Reported measurements

composition	electronic permittivity (experimental)
NdGaO3 (Pnma, along b, 295 K)	4.1